First-principles data

Crystal & Symmetry & System & experiment & Theory & Remark & Result \\
\hline
intermetallic BaAcAg$_4$ & No. 191 & - & - & r2SCAN & - & real relative permittivity (n² − k²) at 633 nm -10; imaginary permittivity ε″ at 633 nm 11 \\
intermetallic SrNi$_2$In$_5$ & No. 71 & - & - & r2SCAN & - & Ni 3d electron count per atom (filled states) 9.0; normalized first moment of the occupied Ni 3d projected density of states about E$_F$ -1.68 eV; In 5s electron count per atom (filled states) 1.2; normalized first moment of the occupied In 5s projected density of states about E$_F$ -5.64 eV; In 5p electron count per atom (filled states) 2.3; normalized first moment of the occupied In 5p projected density of states about E$_F$ -3.13 eV \\
intermetallic Pd$_2$Sn & No. 62 & - & - & r2SCAN & - & ΔE$_f$ -0.5 eV atom⁻¹ \\
lanthanum tin oxide La$_3$SnO & No. 12 & - & - & r2SCAN+rVV10 & - & elastic constant C$_{11}$ 76.9 GPa; elastic constant C$_{12}$ 56.6 GPa; elastic constant C$_{13}$ 49.5 GPa; elastic constant C$_{22}$ 85.6 GPa; elastic constant C$_{23}$ 34.7 GPa; elastic constant C$_{33}$ 80.6 GPa \\
Cu$_3$ReCl$_2$F$_6$ & No. 12 & - & - & r2SCAN+rVV10 & - & resistivity × MFP, worst axis 204 ×10⁻¹⁶ Ω m²; spin polarization P of the electric current 100 % \\
intermetallic ScMn$_4$Ga$_8$ & No. 139 & - & - & r2SCAN & - & unscreened plasma frequency 3.85 eV; rms band velocity at the Fermi level 4.33 ×10⁵ m/s; figure of merit ρ$_{0λ}$ 16.4 ×10⁻¹⁶ Ω m²; ħω_p,min 3.73 eV; maximum plasma energy ħω_p 3.90 eV; resistivity–mean free path product along the best axis 15.9 ×10⁻¹⁶ Ω m² \\
rutile germanium dioxide & No. 136 & +1.5% shear, axes [001] and [110] & unstrained GeO2 (P42/mnm): electronic permittivity = 4.1 (in the basal plane); unstrained GeO2 (crystalline, 6-coordinated Ge, P42/mnm): refractive index = 2.016 (at 589 nm, mean over crystal directions if anisotropic) & r2SCAN & - & lowest ω$_{opt}$(Γ) (< 0 if imaginary) 167.0 cm^-1; mean clamped-ion dielectric constant 4.009; polarization-averaged long-wavelength refractive index 2.002 \\
Dy3CuGeSe7 & P63 & Al on Ge's site & - & r2SCAN with HSE06 band edges & further charges may be stable & no. of unpaired electrons for defect charge 0 1; no. of unpaired electrons for defect charge -1 0.00 \\
Cu2ZnIn2S5 & C222 & (011) surface & - & r2SCAN+rVV10 & - & surface formation energy 0.7 J/m2 \\
Zn2SnS4 & I-42m & - & - & HSE06 & - & computed band gap E$_g$ 2.8 eV \\
intermetallic CaMg$_5$ & No. 189 & - & - & r2SCAN & - & bulk modulus B 27 GPa \\
C$_{22}$H$_{16}$N$_2$ & No. 2 & - & - & HSE06 & - & computed min. direct gap 3.28 eV; computed energy gap including spin-orbit interaction 3.05 eV \\
intermetallic VWAl & No. 63 & - & - & PBEsol & - & electrical resistivity at 300 K 15 micro-ohm cm \\
h-BN & P63/mmc & +1.5% uniaxial strain along [1-100], other dimensions held & unstrained BN (hexagonal, AA' stacking, P63/mmc): highest zone-centre phonon = 1367 cm⁻¹ (infrared spectroscopy) & LDA & without LO-TO splitting & highest-frequency Γ mode without LO–TO splitting 1359 cm^-1 \\
Al$_2$CTe & No. 33 & - & - & HSE06 & - & computed min. direct gap 2.24 eV; computed energy gap including spin-orbit interaction 2.12 eV \\
LuSbI6 & C2 & - & - & r2SCAN+rVV10 & - & Lu 5d electron count per atom (filled states) 1.9; Lu 4f electron count per atom (filled states) 14; centre of gravity of the occupied Lu 4f states with respect to the top of the valence band -4.57 eV; Sb 5s electron count per atom (filled states) 2.0; centre of gravity of the occupied Sb 5s states with respect to the top of the valence band -8.02 eV; Sb 5p electron count per atom (filled states) 2.4 \\
intermetallic Mg$_{14}$CrCu & No. 187 & - & - & r2SCAN & - & shortest Mg–Cu bond length 2.99 angstrom; Mg–Mg nearest-neighbor distance 3.02 angstrom; shortest Mg–Cr bond length 3.09 angstrom \\
C8H20I4N2Pb & P21/c & - & - & r2SCAN+rVV10 & - & average volume per atom 13 Å3/atom \\
Na$_2$Pr$_4$O$_2$Cl$_9$ & No. 11 & (001) face, terminated by Cl over 2 Na & - & r2SCAN & - & surface formation energy 0.2 J/m2 \\
intermetallic La$_2$PdIn$_3$ & No. 25 & - & - & r2SCAN & - & imaginary part of the dielectric constant due to interband transitions at 3 eV 12; imaginary part of the dielectric constant due to interband transitions at 5 eV 6.8 \\
Zr2InB2 & Cmmm & - & - & r2SCAN & - & unscreened Drude plasma energy 4.24 eV; minimum unscreened plasma energy over polarizations 3.79 eV; lowest plasmon excitation energy 17.26 eV; solar absorptance of an opaque sample 47 %; daylight transmittance of a 10 nm film 19 %; bandwidth of hyperbolic dispersion 0.00 eV \\
delafossite LaCuO$_2$ & - & $\mathrm{O_{i}}$, growth conditions most conducive to defect formation & - & r2SCAN with HSE06 band edges & further charges may be stable & defect formation enthalpy with the Fermi energy at midgap 0.73 eV \\
magnesium cadmium oxide MgCdO$_2$ & No. 160 & $\mathrm{Ni_{Mg}}$ & - & r2SCAN with HSE06 band edges & further charges may be stable & luminescence band width at 300 K for capture of a hole by the defect with charge 0 0.52 eV \\
ScFeAl & Imma & double counting: fixed, bands: r2scan, kelvin: 600 & - & r2SCAN+DMFT at 600 K with a fixed double counting, paramagnetic & - & charge gap of the paramagnetic DMFT solution 0.0 eV; maximum single-axis long-lived local moment of the paramagnetic phase from DMFT 0.90 Bohr magnetons; max. local √⟨m_z²⟩ (DMFT) 1.92 Bohr magnetons \\
C16H12CoN8 & P-1 & - & - & r2SCAN+rVV10 & - & dE_g/dP -79.8 meV/GPa; computed dE_g/d ln V 1.00 eV; computed derivative of the smallest direct gap with respect to ln V 0.99 eV; d(log moment)/d(log volume) -0.01; bulk modulus −V(∂P/∂V) 12.5 GPa \\
LiFeGe$_2$O$_6$ & No. 15 & absolute temperature 300 K & - & r2SCAN+U & - & median MFP of heat-carrying phonons 35 nm; median group velocity of heat-carrying phonons 3.3 km/s; median τ$_{ph}$ (heat carriers) 9.1 ps \\
MnSb2Te4 & P-1 & In substituting for Mn (site 2 of 2), 1 in 4 & - & r2SCAN0 & not the ground state; doubtful: the moment doesn't fit the electron count, so bands are partly filled on this k-mesh & computed largest energy gap near the Fermi level 0.430 eV; computed energy gap between occupied and unoccupied states 0.000 eV; total spin moment m$_s$ of the cell 15 Bohr magnetons; max. atomic spin moment m$_s$ 4.706 Bohr magnetons \\
intermetallic Ag$_3$Au$_5$Al$_6$ & No. 38 & - & - & SevenNet-0 (machine-learned potential) & - & frequency of the highest optical mode at Γ in the computed cell 295.1 cm^-1; ΔH$_{mix}$ relative to Au$_4$Al$_3$ (I4/mmm) and Ag$_4$Al$_3$ (I4/mmm) -24.46 meV/atom \\
polonium tetrafluoride & No. 141 & - & - & r2SCAN+SOC & - & spin splitting of the valence band 0.00 meV; α (VB spin splitting) 0.00 eV Å; spin splitting Δ$_{CB}$ 0.00 meV; CB spin-splitting coefficient α 0.00 eV Å \\
CdAlSbPo & No. 160 & - & - & r2SCAN+rVV10 & - & total DOS at the Fermi energy calculated with SOC 0.001 per eV per atom \\
lithium fluoride & No. 225 & absolute temperature 300 K & - & r2SCAN & - & median MFP of heat-carrying phonons 14 nm; median group velocity of heat-carrying phonons 4.5 km/s; median τ$_{ph}$ (heat carriers) 3.0 ps \\
Sc5HfAl4 & P4/mmm & - & - & r2SCAN & - & bandwidth of hyperbolic dispersion 0.00 eV; average interband ε₂ between 800 and 2500 nm 29 \\